First-principles data

Within r2SCAN, YbRu2Ge2 (I4/mmm) is found to have a unscreened plasma energy of free electrons of 2.79 eV, a least unscreened plasma energy over polarisations of 2.19 eV, a lowest plasmon of 20.28 eV, a sunlight absorbed by an opaque piece of 50 %, a daylight through a 10 nm film of 32 % and a width of hyperbolic range of 0.00 eV.
α-ThSi₂ was studied in r2SCAN, where its volume equals 21 Å³/atom. When it is measured, the volume is 20.35 Å³/atom (diffraction).
Sr₄RhZn₃ (No. 25) was studied in r2SCAN, where its interband ε2 (0.5 eV) equals 62, its interband ε2 (0.75 eV) equals 40, its interband ε2 (1 eV) equals 30, its interband ε2 (1.25 eV) equals 18, its interband ε2 (1.5 eV) equals 12 and its interband ε2 (2 eV) equals 11.
Within r2SCAN with HSE06 band edges, O vacancy in Sr5Ga6O14 (P21/c) (site 4e at 0.1 0.18 0.84) (remark: further charges may be stable) is found to have a transition level above valence band (+2/0) of 2.67 eV and a transition level below conduction band (+2/0) of 2.09 eV.
Fe₄Pd₂Pt₃ (No. 12) was studied in r2SCAN, where its nearest neighbours (Fe–Fe) equals 2.57 Å, its nearest neighbours (Fe–Pt) equals 2.58 Å and its nearest neighbours (Fe–Pd) equals 2.59 Å.
KNaGa₂I₄ (No. 10) was studied in r2SCAN+rVV10, where its mean Bader charge (K) equals 0.80 e, its mean Bader charge (Na) equals 0.87 e, its mean Bader charge (Ga) equals 0.57 e and its mean Bader charge (I) equals -0.71 e.
Within r2SCAN, Li₃Y₃MnS₈ (No. 166) is found to have a volume of 21 Å³/atom.
Within r2SCAN, BiAlTeO6 (P-31c) is found to have a field gradient Vzz (Bi) of -11.2 ×10²¹ V/m², a field gradient's asymmetry (Bi) of 0.00, a quadrupole coupling size (Bi) of 114 MHz, a highest NQR line (Bi) of 19.0 MHz, a field gradient Vzz (Al) of 0.49 ×10²¹ V/m² and a field gradient's asymmetry (Al) of 0.00.